Simulation summary

We ran HSE06 on CoMoTeO6 (space group P2_12_12) and found that its electronic dielectric constant is 4.43, its real part of the refractive index is 2.11, its refractive index anisotropy (Δn) is 0.247, its reflectivity below the band gap is 0.127 and its high-frequency polarizability α∞ is 14.7 Å³ per formula unit.

When Ca2ZrSnN4 (space group P2/m) (at 4 GPa) is calculated with HSE06, the average volume per atom is 12.8 Å3/atom.

We ran r²SCAN+rVV10 on ZrF (zirconium monofluoride) (space group R-3m) and found that its unscreened intraband plasma energy is 1.55 eV, its smallest principal value of unscreened ħω_p is 0.77 eV, its lowest-energy plasmon is 6.99 eV, its solar absorptance of an opaque sample is 64 %, its luminous transmittance of a 10 nm thick film is 44 % and its width of the hyperbolic region is 0.00 eV.

When Ti(IO3)4 (space group P-1) is calculated with r²SCAN shifted to the HSE06 gap, the absorption threshold for vertical transitions at α = 1 μm⁻¹ is 4.07 eV, the calculated absorption onset relative to the band gap is 0.28 eV, the absorption threshold for vertical transitions at α = 10 μm⁻¹ is 4.19 eV, the coefficient of direct absorption for 589 nm light is 0.00 per μm and the photovoltaic efficiency limit of a 0.5 μm film from direct optical transitions is 0.0 %.

We ran r2SCAN on Mn3Pt (space group I4/mmm) and found that its calculated band gap with SOC is 0.00 eV. Measurements on Mn3Pt (cubic L1_2, Pm-3m) find a band gap of 0 eV (metallic, no gap).

We ran r2SCAN on Hf3Ni3As4 (space group I-43d) and found that its vibrational Helmholtz energy A_vib at 50 K is 32 meV per atom, its vibrational Helmholtz energy A_vib at 100 K is 28 meV per atom, its vibrational Helmholtz energy A_vib at 200 K is 10 meV per atom, its vibrational Helmholtz energy A_vib at 298 K is -19 meV per atom, its vibrational Helmholtz energy A_vib at 600 K is -150 meV per atom and its vibrational Helmholtz energy A_vib at 1000 K is -384 meV per atom.

When Si on the C site in 4H-silicon carbide (site 2a at 0 0 0.19, in the growth that favours it most) is calculated with r²SCAN with HSE06 band edges, the formation energy at the VBM for charge state +3 is 3.99 eV, the formation energy at the VBM for charge state +2 is 4.00 eV, the formation energy at the VBM for charge state +1 is 3.17 eV and the formation energy at the VBM for charge state 0 is 3.72 eV.

When Ba(AsF6)2 (barium hexafluoroarsenate) (space group P1) is calculated with r²SCAN+rVV10, the elastic stiffness constant C11 is 36.2 GPa, the elastic stiffness constant C12 is 15.5 GPa, the elastic stiffness constant C13 is 10.7 GPa, the elastic stiffness constant C22 is 41.0 GPa, the elastic stiffness constant C23 is 8.6 GPa and the elastic stiffness constant C33 is 32.2 GPa.

We ran TM on Cd3HgZn4S8 (space group R3m) and found that its calculated VBM–CBM gap is 0.87 eV.

We ran r2SCAN on Fr2AmF7 (space group C2/c) and found that its magnetic moment per atom is 0.40 μB per atom.

We ran HSE06 on Sr2MgWO6 (space group I4/m) and found that its calculated VBM–CBM gap is 4.48 eV. Experiment gives Sr2MgWO6 (I4/m) an optical gap of 3.6 eV (onset of absorption, approximate).

When β-GaAlO3 (at 300 K) is calculated with r2SCAN, the κL along a is 19 W m⁻¹ K⁻¹, the κL,b is 37 W m⁻¹ K⁻¹ and the κL along c is 22 W m⁻¹ K⁻¹.

When PbSe (lead selenide) (space group P6_3/mmc) is calculated with r²SCAN+rVV10, the E above hull is 158 meV per atom, the cohesive energy (E_coh) is 3.41 eV atom⁻¹, the ρ is 6.72 g/cc and the formation energy per atom including spin-orbit coupling is -0.414 eV atom⁻¹. Experiment gives PbSe (Fm-3m) a cohesive energy of 523 kJ/mol (heats of formation) and a density of 8.1 g/cm³ (300 K). Experiment gives PbSe (cubic, Fm-3m) a formation enthalpy of -100 kJ/mol, or -0.5182 eV/atom (298 K).

We ran r2SCAN on RhCuZnGa (space group F-43m) and found that its average partial charge on rhodium by Bader partitioning is -0.82 e, its average partial charge on copper by Bader partitioning is 0.01 e, its average partial charge on zinc by Bader partitioning is 0.38 e and its average partial charge on gallium by Bader partitioning is 0.42 e.

When aluminum antimonide (100) on a strontium selenide (100) substrate is calculated with r²SCAN+rVV10, the work of separation W_sep is 0.719 J m-2, the shortest interatomic distance across the interface is 2.52 angstrom and the interface dipole Δ is 2.09 eV.

When the (001) face of SmBO3 (samarium borate) (space group P-1) (top layer 2 O, then Sm, from the bulk band edges) is calculated with r2SCAN (remark: 4f levels left out), the valence band maximum below the vacuum level is 6.50 eV.

When MnPd6Cu3 (space group P2_1/m) is calculated with r2SCAN, the Mn 3d projected DOS at the Fermi level (states/eV per Mn atom) is 0.14, the Pd 4d projected DOS at the Fermi level (states/eV per Pd atom) is 0.65 and the Cu 3d projected DOS at the Fermi level (states/eV per Cu atom) is 0.24.

We ran r²SCAN+rVV10 on La5YTe6 (space group C2/m) and found that its La 5d projected DOS at the Fermi level (states/eV per La atom) is 0.97, its La 4f projected DOS at the Fermi level (states/eV per La atom) is 0.24, its Y 4d projected DOS at the Fermi level (states/eV per Y atom) is 0.88, its Te 5s projected DOS at the Fermi level (states/eV per Te atom) is 0.005 and its Te 5p projected DOS at the Fermi level (states/eV per Te atom) is 0.074.

We ran r2SCAN on a dilute solid solution of calcium in Cu3Sn (space group P6_3/mmc) (remark: it replaces Sn; with a chemical potential of 0.0 eV for the replaced atom) and found that its solution energy relative to the elemental solute is -0.14 eV.

When Na3Sc2RhO6 (space group C2/m) is calculated with r2SCAN, the E above hull is 8 meV per atom, the cohesive energy (E_coh) is 5.33 eV atom⁻¹ and the ρ is 4.40 g/cc.

We ran r2SCAN on Tl2F5 (space group C2/c) and found that its λ_dip (reflectance) is 540 nm and its dip reflectivity R_dip is 0.0 %.

When electron transport in In2TeSe (space group P-6m2) is calculated with r²SCAN + SOC (remark: The undoped crystal's own electrons and holes change the coefficient by 10 μV/K or more up to 10¹⁸ per cm³ at 600 K and up to 10¹⁹ at 900 K, and the second set's often at heavier doping and lower temperature too. Those values hang on the gap, and on giving electrons and holes the same relaxation time. r2SCAN usually makes a gap too narrow. HSE06 gives these bands a gap of 0.59 eV), the 300 K Seebeck coefficient when doped to 1e+18 carriers per cubic centimeter is -204 μV/K, the 300 K Seebeck coefficient when doped to 1e+19 carriers per cubic centimeter is -71 μV/K and the 300 K Seebeck coefficient when doped to 1e+20 carriers per cubic centimeter is -22 μV/K.

When Ba3Fe2PdO9 (space group P-3m1) is calculated with r²SCAN+U, the ρλ along the worst axis is 98.5 ×10⁻¹⁶ Ω m².

We ran r²SCAN+rVV10 on lithium fluoride (100) on a lithium iodide (100) substrate and found that its work of separation W_sep is 0.214 J m-2, its shortest interatomic distance across the interface is 1.94 angstrom and its interface dipole Δ is -1.42 eV.